{"formula": "high-temperature La2WO6", "case": "H interstitial (H_i), growth conditions giving the lowest defect formation energy", "xc": "r2SCAN with HSE06 band edges", "formation energy at the VBM for charge state +1 [eV]": -2.21, "formation energy at the VBM for charge state 0 [eV]": 1.29, "formation energy at the VBM for charge state -1 [eV]": 4.81}
{"formula": "Ni2RhPt", "sg": "I-4m2", "xc": "r2SCAN + spin-orbit coupling", "orbital contribution to the Rh magnetic moment with spins oriented along the c axis [μB]": 0.050}
{"formula": "TiSn2", "sg": "I4/mcm, #140", "case": "119Sn Mössbauer spectrum", "xc": "r2SCAN", "chemical isomer shift of tin relative to SnO2 or CaSnO3 [mm/s]": 2.23, "nuclear quadrupole splitting of Sn [mm/s]": -2.85, "principal EFG component Vzz at the Sn site [×10²¹ V/m²]": 30.1, "Sn-site field-gradient asymmetry parameter": 0.96}
{"formula": "Ca2CoIr3Ga4", "sg": "P-4m2, #115", "xc": "r2SCAN", "bulk modulus K [GPa]": 115}
{"formula": "Mn2Co2Ir2AlSi", "sg": "P-4m2, #115", "xc": "r2SCAN", "μ_0M_s [T]": 1.05, "degree of spin polarisation at the Fermi energy [%]": 79}
{"formula": "MgNiCo3O8", "sg": "R-3m", "xc": "r2SCAN+U shifted to the HSE06 gap", "calculated absorption onset relative to the band gap [eV]": 0.09, "threshold energy for direct absorption of 10 per micrometer [eV]": 2.71, "optical absorption coefficient for vertical transitions at a wavelength of 589 nm [per μm]": 0.00, "limiting efficiency of a 0.5-micrometre-thick solar cell based on the direct absorption spectrum [%]": 12.9}
{"formula": "SrCaAlGa", "sg": "F-43m, #216", "xc": "AM05", "calculated band gap [eV]": 0.0}
{"formula": "M'-YTaO4", "case": "r²SCAN-relaxed geometry", "xc": "G0W0@HSE06", "calculated min. direct gap [eV]": 7.12, "lab value": "YTaO4 (C2/c): optical gap 5.0 eV (single crystal, absorption edge from Tauc plots of polarized transmittance)"}
{"formula": "CsPrTa2O7", "sg": "P4/mmm, #123", "xc": "r2SCAN", "remark": "4f moments left out", "magnetic moment per atom [μB/atom]": 0.0}
{"formula": "Hf2OsSi2", "sg": "C2/m, #12", "xc": "PET-OMat-S (machine-learned potential)", "E_form [eV atom⁻¹]": -0.8}
{"formula": "Sr2CoSbN", "sg": "P4/mmm, #123", "xc": "r2SCAN", "largest magnetic moment from the spin density integrated over an atomic sphere [μB]": 1.67}
{"formula": "LaCuOS", "sg": "P4/nmm, #129", "case": "Cu vacancy defect (Vac_Cu), growth conditions giving the lowest defect formation energy", "xc": "r2SCAN with HSE06 band edges", "formation energy with the Fermi level at midgap [eV]": -0.76}
{"formula": "ZrTi2Pt4Sb4", "sg": "I-42m, #121", "case": "p-type carriers", "xc": "HSE06 + spin-orbit coupling", "S at carrier concentration 1e+18 cm⁻³ and T = 600 K [μV K⁻¹]": 714, "S at carrier concentration 1e+19 cm⁻³ and T = 600 K [μV K⁻¹]": 516, "S at carrier concentration 1e+20 cm⁻³ and T = 600 K [μV K⁻¹]": 322, "S at carrier concentration 1e+21 cm⁻³ and T = 600 K [μV K⁻¹]": 148}
{"formula": "alpha-CuInSe2", "xc": "LDA", "remark": "doubtful: it includes the strain energy of another functional's geometry", "E_form [eV atom⁻¹]": -0.4, "lab value": "formation enthalpy -200 kJ/mol, or -0.52 eV/atom"}
{"formula": "YIrO4", "sg": "P21/c", "xc": "r2SCAN", "average Bader volume of Y [Å³]": 12.3, "average Bader volume of Ir [Å³]": 11.5, "average Bader volume of O [Å³]": 12.2}
{"formula": "CaAl2O4", "sg": "P2_1, #4", "xc": "r2SCAN", "remark": "signs depend on the cell's orientation", "electro-optical coefficient r22 [pm/V]": -1.31, "electro-optical coefficient r12 [pm/V]": -0.75, "electro-optical coefficient r32 [pm/V]": -0.59, "electro-optical coefficient r52 [pm/V]": 0.55, "electro-optical coefficient r41 [pm/V]": -0.20, "electro-optical coefficient r61 [pm/V]": 0.17}
{"formula": "Nb3Mo3CoAl", "sg": "R3, #146", "case": "neutral Co vacancy defect (Vac_Co), 32-atom host supercell, chemical potentials taken from the elemental phases", "xc": "SevenNet-0 (machine-learned potential)", "formation energy E_f [eV]": 2.2}
{"formula": "La2ScAlO6", "sg": "P21/c", "xc": "r2SCAN", "magnetic moment per atom [μB/atom]": 0.0}
{"formula": "Hf2V3Ru", "sg": "P63/mmc", "xc": "r2SCAN", "hyperbolic spectral bandwidth Δ(ħω) [eV]": 0.00, "absorptive part ε2 of the interband dielectric function averaged from 800 to 2500 nm": 57}
{"formula": "tetragonal AlGaAs2(100) [zincblende (110)]/cubic AlP(110)", "xc": "r2SCAN+rVV10 with HSE06 band edges", "remark": "not checked against measurements", "valence band offset ΔEv (positive if lower in AlP) [eV]": 0.96, "conduction band offset ΔEc (positive if lower in AlP) [eV]": 0.44}
{"formula": "L12 Mn3Ge", "case": "+2.4% uniaxial deformation along [001]", "xc": "LDA", "magnetic moment per atom [μB/atom]": 1.7, "lab value": "unstrained Mn3Ge (D0_22, I4/mmm): saturation moment per atom 0.23 μB (298 K, composition Mn3.4Ge)"}
{"formula": "CaLa3Ag4", "sg": "P4/mmm, #123", "xc": "r2SCAN", "Ca 3d contribution to N(EF) in states per eV per Ca atom": 0.49, "La 5d contribution to N(EF) in states per eV per La atom": 1.15, "La 4f contribution to N(EF) in states per eV per La atom": 0.14, "Ag 4d contribution to N(EF) in states per eV per Ag atom": 0.063}
{"formula": "Cu2O3", "sg": "Fdd2, #43", "xc": "PBEsol", "remark": "doubtful: the gap is so narrow that the bands may be crossed or inverted", "calculated band gap [eV]": 0.1}
{"formula": "PdNiO2", "sg": "R-3m, #166", "case": "under biaxial strain of -0.5% in the (0001) plane", "xc": "r2SCAN", "lowest optical phonon frequency at Γ (imaginary shown as negative) [cm⁻¹]": 146.5}
{"formula": "Nb4Au2CN", "sg": "P-3m1, #164", "xc": "r2SCAN", "C-site field-gradient asymmetry parameter": 0.00, "principal EFG component Vzz at the N site [×10²¹ V/m²]": -0.14, "N-site field-gradient asymmetry parameter": 0.00, "magnitude of CQ(N) [MHz]": 0.067, "N NQR frequency ν_NQR (highest line) [MHz]": 0.050}
{"formula": "ZrTcZn4", "sg": "F-43m, #216", "xc": "PBEsol+DMFT at 600 K with a fixed double counting, paramagnetic", "band gap of the paramagnetic state from DMFT [eV]": 0.0, "mass enhancement m*/m from DFT+DMFT": 1.10, "γ per formula unit (DMFT) [mJ/(mol K²)]": 9.1, "largest instantaneous local magnetic moment along one axis from DMFT [μB]": 1.69, "largest long-lived local moment of the paramagnet along a single axis from dynamical mean-field theory [μB]": 0.15}
{"formula": "Na3Tl3MnBr8", "sg": "R-3m, #166", "xc": "r2SCAN+U+rVV10", "E_above_hull [meV/atom]": 39, "mass per unit volume [g/cm3]": 4.84, "heat of formation with spin-orbit effects included [eV atom⁻¹]": -1.286}
{"formula": "TmAu2", "sg": "I4/mmm", "xc": "r2SCAN", "mean atomic volume [Å³/atom]": 20, "lab value": "volume 19.69 Å³/atom (diffraction)"}
{"formula": "Rb3In(IO3)6", "sg": "P-1, #2", "xc": "r2SCAN", "E_form [eV atom⁻¹]": -0.8}
{"formula": "Zr2Mo", "sg": "Cmcm, #63", "xc": "r2SCAN", "mean atomic volume [Å³/atom]": 20}
{"formula": "LaCoP", "sg": "P63/mmc", "xc": "r2SCAN + spin-orbit coupling", "orbital contribution to the Co magnetic moment with spins oriented along the c axis [μB]": 0.088, "orbital moment of Co for a-axis magnetisation [μB]": 0.080}
{"formula": "VCr2Mn", "sg": "F-43m", "xc": "r2SCAN", "NN Cr–Cr separation [Å]": 2.57, "distance between the nearest vanadium and chromium atoms [Å]": 2.57, "distance between the nearest vanadium and manganese atoms [Å]": 2.57}